hexagonal Al2O4Sr in P6_3, pH: 7 by a Pourbaix diagram (r²SCAN, with tabulated energies of ions and oxides) → thermodynamic driving force for aqueous decomposition at pH 7 and a potential of 1.23 V 0.20 eV per atom, fraction of atoms, not counting oxygen and hydrogen, that pass into solution or the gas phase at pH 7 and a potential of 1.23 V 33 %
tetragonal GeMoP in P4/nmm by HISS → c33 339.3 GPa, c44 55.28 GPa, Poisson's ratio (Voigt–Reuss–Hill average) 0.368
tetragonal AlHO4Sr3(112) slab in I4/mcm, half a plane of Sr4O2 termination above 2 O, from the bulk band edges by DFT-HSE06 → surface electron affinity χ -2.37 eV
rhombohedral As6GaIn6Sb in R3m by PET-OMAD-S (machine-learned potential) → lowest zone-center optical phonon frequency (negative if imaginary) 23.88 1/cm
orthorhombic AgBa3Ga2 in Cmmm by DFT-r2SCAN → resistivity × MFP, worst axis 42.1 ×10⁻¹⁶ Ω m²
tetragonal CoRu2W in P4/mmm by DFT-HSE06 → DOS near E_F (about ±0.2 eV) 0.490 states/eV per atom, average Fermi velocity 5.616 10⁵ m/s
Rb2YPuS4 in P2/m by r²SCAN+rVV10 → conduction-band effective mass along b 3.7 m₀, electron effective mass m_e* at 3° to [101] 46 m₀
black dioptase (CuO3Si) in R-3 by DFT-r2SCAN → maximum on-site magnetic moment 0.67 μ_B, magnetic polarization J 0.00 T, E(lowest non-FM order) − E(FM) -22 meV per magnetic atom
cubic Pr3Tm in Pm-3m by r²SCAN, quasi-harmonic to first order → direction-averaged linear expansion coefficient α_L(300 K) computed with the r2SCAN functional 8.4 ppm/°C, mean α_L (r²SCAN, 300–1000 K) 9.0 ppm/°C, r2SCAN Grüneisen parameter γ at 300 K 0.69, α_V B_T (300 K, r²SCAN) 0.84 MPa/K
monoclinic In4MnS8Zn in Cm, calculated at 300 K by r²SCAN+rVV10 → median v_g of heat-carrying phonons along the κ_max direction 1.7 km s⁻¹, median lifetime of phonons carrying heat along the best-conducting direction 16 ps
monoclinic C6H8Cl2N4O8 in P2_1/c by DFT-HSE06 → theoretical electronic band gap 5.08 eV
orthorhombic C2Hf3N(011) slab in Immm, Hf termination above C, Hf and C by DFT-r2SCAN → E_vac − E_F 3.39 eV
cubic Ba2EuCmO6 in Fm-3m by DFT-r2SCAN → heat of formation -2.90 eV per atom
orthorhombic AgAlAu in Cmcm by DFT-r2SCAN → elastic constant C44 41.9 GPa, elastic constant C55 34.6 GPa, elastic constant C66 52.1 GPa
PtTe2 in P-3m1, -1% uniaxial strain along [11-20] by HSE12+SOC → theoretical electronic band gap 0.00 eV; vs measured: PtTe2 (layered 1T, P-3m1): band gap = 0.5 eV (monolayer, scanning tunneling spectroscopy)
cubic Fe6La12Sn in Im-3, double counting: fixed, bands: pbesol, kelvin: 600 by PBEsol+DMFT at 600 K with a fixed double counting, paramagnetic → charge gap of the paramagnetic DMFT solution 0.0 eV, DMFT mass enhancement 1/Z 1.75, DMFT-calculated electronic heat capacity coefficient per f.u. 152.6 mJ/(mol K²), maximum single-axis long-lived local moment of the paramagnetic phase from DMFT 0.90 μ_B, maximum root-mean-square z component of the instantaneous local moment in DMFT 1.97 μ_B
orthorhombic In2NbO6Ta in Imm2 by DFT-r2SCAN → heat of formation -2.37 eV per atom
InAlAs2(001)–Zr interface by DFT-r2SCAN → interface energy per unit area -1.14 J m⁻²
orthorhombic Ba2Bi2Zn in Ibam by HSE06 + spin-orbit coupling → undoped Seebeck coefficient at 300 K 22 μV/K, undoped Seebeck coefficient at 600 K 27 μV/K, undoped Seebeck coefficient at 900 K 26 μV/K
Cmcm CaAg(010) on R-3c AlF3(01-12), fit 2 by r²SCAN+rVV10 (remark: this method failed a lab check: work of separation) → work of separation 0.795 J m⁻²
tetragonal HgIn2Y in P4/mmm by DFT-r2SCAN → 4d orbital population per Y atom (occupied states) 2.4, occupied Y 4d band centre relative to E_F -2.10 eV, 5d orbital population per Hg atom (occupied states) 9.9, occupied Hg 5d band centre relative to E_F -7.71 eV, 5s orbital population per In atom (occupied states) 1.2, occupied In 5s band centre relative to E_F -5.55 eV
NiAl(110) on a C-terminated W2C(110) substrate by r²SCAN+rVV10 → work of separation 2.83 J m⁻², metal–substrate work of adhesion W_a (not exceeding 2σ_metal) 2.83 J m⁻², equilibrium wetting angle θ_eq 65.3 deg, equilibrium interface separation d_eq 1.63 Å
tetragonal ordered GaAs0.6Sb0.4(100) slab in I-4m2, 8.3 Å thick layer by DFT-HSE06 → surface energy σ 0.57 J m⁻²
Cd2SeTe in P-4m2 by DFT-PBEsol → theoretical electronic band gap 0.40 eV